Simulation summary

formula & symmetry & system & method & remark & result & measured \\
\hline
K3Ti2F9 & Cm & - & r2SCAN+U & - & cell volume per atom 15.7 Å^3/atom & - \\
Rb2Mo6Se3S3 & P-6, #174 & - & r2SCAN+rVV10 & - & G 22 GPa; modulus of elasticity in tension 56 GPa & - \\
2H-SnS2 & P-3m1, #164 & (0001) biaxial strain, ε = -1% & PET-OMAD-S+D3(BJ) (machine-learned potential) & - & strain energy 1.896 meV atom⁻¹; avg. in-plane stress (+ = tension) -1.390 GPa & - \\
ScInAlN3 & P3m1 & - & PET-OMAD-S (machine-learned potential) & - & K0 209 GPa & - \\
gamma-MoC & - & under 20 GPa & r²SCAN & - & (ρλ)_ab 15.35 10⁻¹⁶ Ω m²; ρ × λ parallel to the c axis 19.12 10⁻¹⁶ Ω m² & - \\
NaNi2O4 & R-3m, #166 & - & r²SCAN & - & D_calc 4.44 g/cc; E_hull (compound itself excluded from the hull) 10 meV atom⁻¹; cohesive energy (E_coh) 4.35 eV per atom & - \\
delta-AuSn & P63/mmc & at 2 GPa & PBEsol+D3(BJ) & - & mean density of states in a window of roughly ±0.2 eV centred on EF 0.316 states/eV per atom; mean Fermi speed 11.60 10⁵ m/s & - \\
SrI2 & Fd-3m, #227 & - & r2SCAN+rVV10 & - & net spin moment 0.00 Bohr magnetons per atom & - \\
LiMg2Ga3 & P6_3/mmc, #194 & - & r²SCAN & - & E_form -0.16 eV per atom & - \\
AgCdGaTe3 & Cm, #8 & - & r2SCAN with spin-orbit coupling & - & Rashba parameter at the conduction band minimum (r2SCAN) 0.85 eV Å; fraction of the CBM spin texture along a single axis (r2SCAN) 86 %; overall uniaxial spin fraction at the conduction band minimum in r²SCAN 85 %; valley splitting at the valence band maximum (r2SCAN) 0.000 meV & - \\
RbCuSe & Cmcm, #63 & - & the Bethe-Salpeter equation (on r2SCAN's bands) & - & lowest singlet exciton binding energy from the Bethe–Salpeter equation 0.677 eV; energy of the first bright exciton relative to the lowest singlet exciton 0.000 meV; total oscillator strength per unit volume of the lowest-energy bright exciton 2.72 per nm³; lowest bright exciton oscillator strength for optimally polarised light 8.2 per nm³; singlet–triplet energy gap ΔEST 76.9 meV & - \\
MnThI6 & R3, #146 & - & r2SCAN+U+rVV10 & - & largest atomic magnetic moment 4.63 μB; spontaneous magnetization 0.00 T; energy advantage of parallel spin alignment over the best alternative arrangement -1 meV per magnetic atom & - \\
Pt2Mo-type VNi2 (100) surface & - & film thickness 6.3 Å & PBEsol & doubtful: it includes the strain energy of another functional's geometry & surface formation energy 2.94 J/m² & - \\
LaPtAl & P2_13, #198 & - & r²SCAN & - & D_calc 8.25 g/cc; cohesive energy (E_coh) 5.50 eV per atom; electronic density of states at the Fermi level N(EF) 0.431 per eV per atom & - \\
SrSiS3 & Cmce, #64 & - & HSE06 & - & calculated smallest direct band-gap energy Eg,dir 4.22 eV & - \\
Cs2NiGaO4 & I-4, #82 & - & r2SCAN+U & - & net spin moment 0.00 Bohr magnetons per atom & - \\
NaI & Fm-3m, #225 & - & PBE & without LO-TO splitting & highest phonon wavenumber at q = 0 (without LO–TO splitting) 103 cm^-1 & NaI (Fm-3m): highest zone-centre phonon 115 cm⁻¹ (film, far-infrared transmission) \\
zinc-blende ZnSe & F-43m & -1% biaxial strain in the (111) plane & PBE0 & - & calculated energy band gap 2.69 eV & unstrained ZnSe (F-43m): band gap 2.67 eV (300 K, direct) \\
PbPtSeTe & R3m, #160 & - & PET-OMAD-S (machine-learned potential) & - & lowest optical phonon frequency at Γ (imaginary shown as negative) 43.36 cm^-1 & - \\
cubic HgF2 & - & under 1.5 GPa & PBEsol & without LO-TO splitting & highest phonon wavenumber at q = 0 (without LO–TO splitting) 246 cm^-1 & - \\
ZrCl2 & Fm-3m & - & PBEsol & - & cell volume per atom 20.0 Å^3/atom & ZrCl2 (R3m): volume 21.33 Å³/atom (diffraction) \\
CaMoO3 & P2_1/c, #14 & - & r2SCAN+U & - & G 82.2 GPa; modulus of elasticity in tension 214 GPa & - \\
CaCdZn & P-6m2, #187 & - & PBEsol & - & D_calc 5.29 g/cc; electronic density of states at the Fermi level N(EF) 0.63 per eV per atom & - \\
SrLa3 & Pm-3m & - & PBEsol & - & D_calc 5.633 g/cc; mean nearest-neighbour distance 3.746 Å; lattice parameter a 5.297 Å; mean interatomic distance between strontium and its 12 nearest neighbouring atoms 3.746 Å; mean interatomic distance between lanthanum and its 12 nearest neighbouring atoms 3.746 Å & - \\
galena (PbS) & Fm-3m, #225 & - & LDA & - & cell volume per atom 25.4 Å^3/atom & volume 25.91 Å³/atom (150 K, diffraction) \\
InBi & P4/nmm & - & r2SCAN+rVV10 & - & E_form 0.10 eV per atom & - \\
TiCuAl2 & P3m1, #156 & - & rev-vdW-DF2 & - & mean density of states in a window of roughly ±0.2 eV centred on EF 0.733 states/eV per atom & - \\
MgSiO3 & R-3c, #167 & - & PBEsol & doubtful & hole effective mass mh* harmonically averaged over directions 3.015 mₑ & - \\
LaNiO3 & Pnma, #62 & double counting: following, kelvin: 600 & PBEsol+DMFT at 600 K & - & proportion of states on the magnetic ions at the poorer edge of the DMFT band gap, defined as 0 if the gap is absent or set by a broad band 0.0 % & - \\
AgYTe2 & R-3m, #166 & - & r²SCAN & - & D_calc 6.39 g/cc; cohesive energy (E_coh) 3.91 eV per atom & AgYTe2 (trigonal, CuScS2 type, P3m1): density 6.6 g/cm³ (X-ray) \\
ThFe2Si2 & Fmmm, #69 & - & r²SCAN & - & D_calc 8.13 g/cc; E_hull (compound itself excluded from the hull) 169 meV atom⁻¹; cohesive energy (E_coh) 5.29 eV per atom; electronic density of states at the Fermi level N(EF) 0.44 per eV per atom & - \\
Mg3BrCl5 & P6_3cm, #185 & - & HSE06 & - & calculated energy band gap 6.63 eV & - \\